Calculated properties

crystal; symmetry; case; functional; remark; result; measured
Ta2GaC; R3m, no. 160; -; DFT (r2SCAN); -; "E_above_hull 0.0 meV/atom; cohesive energy (E_coh) 7.17 eV per atom; DOS at the Fermi level 0.34 per eV per atom; Sommerfeld parameter γ from the bare DOS at EF 3.20 mJ/(mol K²); calculated density 13.02 g/cm³; heat of formation with spin-orbit effects included -0.582 eV per atom"; Ta2GaC (P63/mmc): density 13.01 g/cm³ (X-ray diffraction)
Ba2GeAs2; P21/c, no. 14; -; r²SCAN+rVV10; -; "phonon entropy Sph(50 K) 34.0 J/(mol K); phonon entropy Sph(100 K) 89.5 J/(mol K); phonon entropy Sph(200 K) 164.0 J/(mol K); phonon entropy Sph(298 K) 211.5 J/(mol K); phonon entropy Sph(600 K) 297.0 J/(mol K); phonon entropy Sph(1000 K) 360.0 J/(mol K)"; -
Ga2S3; Imm2; -; DFT-PBEsol; -; "lowest zone-center optical phonon frequency (negative if imaginary) 78.60 cm^-1; mean linear thermal expansivity at 300 K 9.126 10⁻⁶/K; Grüneisen constant γ at 300 K 0.544; heat capacity Cp at 300 K 111.65 J/(mol K); entropy (298.15 K) 144.65 J/(mol K)"; "Ga2S3 (Cc): heat capacity 24.999 cal/(mol K) (298 K); Ga2S3 (monoclinic ordered metal-deficient zinc blende, Cc): standard entropy 142.8 J/(mol K) (powder, 298 K, integration of measured heat capacity)"
In3SnBi; P21/m, no. 11; -; r²SCAN+rVV10; -; "E_above_hull 15 meV/atom; cohesive energy (E_coh) 2.79 eV per atom; DOS at the Fermi level 0.39 per eV per atom; Sommerfeld parameter γ from the bare DOS at EF 4.55 mJ/(mol K²); calculated density 8.09 g/cm³; heat of formation with spin-orbit effects included -0.002 eV per atom"; -
Ca4MgZn3; R-3m; -; DFT (r2SCAN); -; "E_above_hull 37 meV/atom; cohesive energy (E_coh) 1.98 eV per atom; DOS at the Fermi level 0.69 per eV per atom; Sommerfeld parameter γ from the bare DOS at EF 12.96 mJ/(mol K²); calculated density 3.05 g/cm³"; -
amorphous Si0.69Zr0.18Al0.13O0.63N0.87; -; -; r²SCAN+rVV10; a learned potential made the glass; "vibrational contribution to the entropy at 300 K 1.53 k_B per atom; zero point energy EZP 100 meV/atom"; -
CaMg2(PO4)2; P-3, no. 147; -; DFT (r2SCAN); -; "phonon entropy Sph(50 K) 16 J/(mol K); phonon entropy Sph(100 K) 56 J/(mol K); phonon entropy Sph(200 K) 143 J/(mol K); phonon entropy Sph(298 K) 218 J/(mol K); phonon entropy Sph(600 K) 393 J/(mol K); phonon entropy Sph(1000 K) 543 J/(mol K)"; -
TbCuGe; P63mc; temperature: 1680, phases: both; DFT (r2SCAN); -; "enthalpy of fusion at 1680 K from ab initio molecular dynamics 104.4 kJ/mol; first-principles MD volume change ΔV/V_cryst on going from the crystalline to the molten state at 1680 K 6.7 %; liquid density at 1680 K from ab initio molecular dynamics 7.49 g/cm³; atom-averaged self-diffusivity in the molten state at 1680 K from first-principles molecular dynamics 2.1 10⁻⁵ cm²/s; g(EF) of the melt at T = 1680 K from ab initio MD 0.50 per eV and atom; AIMD crystal volume at 1680 K 20.45 Å³ per atom"; -
Zr6SnSb2; P-62m, no. 189; -; DFT (r2SCAN); -; "E_above_hull 23 meV/atom; cohesive energy (E_coh) 5.39 eV per atom; DOS at the Fermi level 0.27 per eV per atom; Sommerfeld parameter γ from the bare DOS at EF 5.76 mJ/(mol K²); calculated density 7.32 g/cm³; heat of formation with spin-orbit effects included -0.665 eV per atom"; -
Ti2Pd2Sn; R-3m; -; PBEsol+DMFT; -; Sommerfeld constant 22.400 mJ/(mol K²); -
Mg2PdSn2; C2/m, no. 12; -; DFT (r2SCAN); -; "E_above_hull 71 meV/atom; cohesive energy (E_coh) 3.15 eV per atom; DOS at the Fermi level 0.33 per eV per atom; Sommerfeld parameter γ from the bare DOS at EF 3.85 mJ/(mol K²); calculated density 5.91 g/cm³; heat of formation with spin-orbit effects included -0.336 eV per atom"; -
amorphous Si85C15 (2.364 g/cm3); -; -; r²SCAN+rVV10; a learned potential made the glass; "vibrational contribution to the entropy at 300 K 2.16 k_B per atom; zero point energy EZP 68.6 meV/atom"; -
Mg2Pd6Cu; P42/mnm; -; DFT (r2SCAN); -; "E_above_hull 4 meV/atom; cohesive energy (E_coh) 3.98 eV per atom; DOS at the Fermi level 0.21 per eV per atom; Sommerfeld parameter γ from the bare DOS at EF 4.41 mJ/(mol K²); calculated density 9.39 g/cm³"; -
TiRu6Ga5; Cmmm, no. 65; -; r²SCAN, harmonic, at constant volume; -; harmonic heat capacity at 298 K by r2SCAN 280 J/(mol K); -
BaLaCuO4; Fmm2, no. 42; -; PBEsol+DMFT; -; Sommerfeld constant 6.489 mJ/(mol K²); -
gallium antimonate (GaSbO4); P21/c, no. 14; -; DFT (r2SCAN); -; "isochoric molar heat capacity at 50 K 10.2 J/(mol K); isochoric molar heat capacity at 100 K 37.8 J/(mol K); isochoric molar heat capacity at 200 K 81.6 J/(mol K); isochoric molar heat capacity at 298 K 107.4 J/(mol K); isochoric molar heat capacity at 600 K 136.2 J/(mol K); isochoric molar heat capacity at 1000 K 144.6 J/(mol K)"; -